DFT results

V₂₀B₆C₃ [Amm2, No. 38]
functional: r²SCAN
V/N: 10.7 A^3/atom

cristobalite-type boron phosphate
functional: PBEsol+D3
V/N: 9.9 A^3/atom
experiment: volume = 10.38 Å³/atom (diffraction)

Cs₇Ba₂Ni [C2/m, No. 12], no spin
functional: r²SCAN
V/N: 95.3 A^3/atom

Ti₄NiH₅ [Cmc2₁, No. 36]
functional: r²SCAN
V/N: 9.0 A^3/atom

NaNO2 [Imm2]
functional: LDA
V/N: 12.0 A^3/atom
experiment: volume = 13.00 Å³/atom (30 K, diffraction)

NaSnP [P6₃mc, No. 186]
functional: LDA
V/N: 24.1 A^3/atom

ScY₂GaN₄ [R3̄m, No. 166]
functional: PET-OMat-S (machine-learned potential)
V/N: 12.7 A^3/atom

SrSi(BO₃)₂ [I4̄2d, No. 122]
functional: r²SCAN
V/N: 12.0 A^3/atom

KNa₃Cl₄ [Pm3̄m, No. 221]
functional: GGA-PBEsol
V/N: 24.5 A^3/atom

CoPd2Te2 [R-3m]
functional: r²SCAN
V/N: 22.0 A^3/atom

elpasolite Cs₂KAlF₆
functional: r²SCAN
V/N: 17.4 A^3/atom

K2Mn3I8 [R-3m]
functional: r2SCAN+U+rVV10
V/N: 38.9 A^3/atom

K2MgIn6 [P-3m1]
functional: r²SCAN
V/N: 29.4 A^3/atom

Pt (platinum) [Fm3̄m, No. 225]
functional: GFN1-xTB (tight binding)
V/N: 17.3 A^3/atom
experiment: volume = 15.08 Å³/atom (diffraction)

rocksalt zirconium mononitride
functional: r²SCAN
V/N: 12.1 A^3/atom
experiment: volume = 11.99 Å³/atom (diffraction)

Li3Sb [Fm-3m]
functional: r²SCAN
V/N: 17.4 A^3/atom
experiment: volume = 17.75 Å³/atom (diffraction)

rocksalt calcium sulphide [Fm3̄m, No. 225], +2% uniaxial strain along [001]
functional: PBE+D4
V/N: 23.0 A^3/atom
experiment: unstrained CaS (Fm-3m): volume = 23.03 Å³/atom (diffraction)

TlMgBi [P4/nmm, No. 129]
functional: GGA-PBEsol
V/N: 29.5 A^3/atom

AlBNP [P3m1, No. 156]
functional: PET-OMAD-S (machine-learned potential)
V/N: 11.4 A^3/atom

NbVC₂ [I4₁/amd, No. 141], no spin
functional: r²SCAN
V/N: 10.2 A^3/atom

Na₃Ni₁₀O₂₀ [P1̄, No. 2]
functional: r2SCAN+rVV10
V/N: 11.5 A^3/atom

AlSiTe [R3̄m, No. 166]
functional: r2SCAN+rVV10
V/N: 27.1 A^3/atom

L10 TiGa [P4/mmm, No. 123], +1.2% uniaxial strain along [001]
functional: GGA-PBEsol
V/N: 15.2 A^3/atom

ZnBe₄S₅ [Cm, No. 8]
functional: r²SCAN
V/N: 15.4 A^3/atom

MoSiTe₃ [R3̄, No. 148]
functional: r2SCAN+rVV10
V/N: 28.6 A^3/atom

NbZr₃N₄ [P6̄m2, No. 187]
functional: LDA
V/N: 11.2 A^3/atom

HAlO2 [Pmn21]
functional: r2SCAN+rVV10
V/N: 7.0 A^3/atom
experiment: volume = 7.05 Å³/atom (diffraction)

Cu3Au-type Pt₃Sn, at 3 GPa
functional: GGA-PBEsol
V/N: 15.9 A^3/atom
experiment: Pt3Sn (Pm-3m) at ambient pressure: volume = 16.00 Å³/atom (diffraction)

CrV₃Se₃S [P1, No. 1]
functional: r²SCAN
V/N: 17.9 A^3/atom

MgZnSeTe [Pmm2], +1.5% biaxial strain in the (001) plane
functional: WC
V/N: 28.4 A^3/atom

FeB-type YPt
functional: r²SCAN
V/N: 22.1 A^3/atom

alpha-tungsten, +1% biaxial strain in the (111) plane
functional: MACE-MPA-0 (machine-learned potential)
V/N: 16.2 A^3/atom
experiment: unstrained W (Im-3m): volume = 15.85 Å³/atom (diffraction)